α-GeTe, at p = 4.5 GPa / PET-OMAD-S (machine-learned potential) (remark: doubtful) / isotropically averaged linear thermal expansion coefficient (TEC) at room temperature 11.81 10⁻⁶/K / basal-plane linear expansion coefficient α⊥ at room temperature 12.63 10⁻⁶/K / c-axis coefficient of thermal expansion (CTE) at room temperature 10.16 10⁻⁶/K / Grüneisen constant γ at room temperature 1.586 / isobaric heat capacity at room temperature 49.38 J/(mol K) / entropy (298.15 K) 83.72 J/(mol K); vs measured: GeTe (R3m) at ambient pressure: linear thermal expansion coefficient = 23 10⁻⁶/K (298 K), heat capacity = 49.8 J/(mol K) (298 K), standard entropy = 91.1 J/(mol K) (298 K)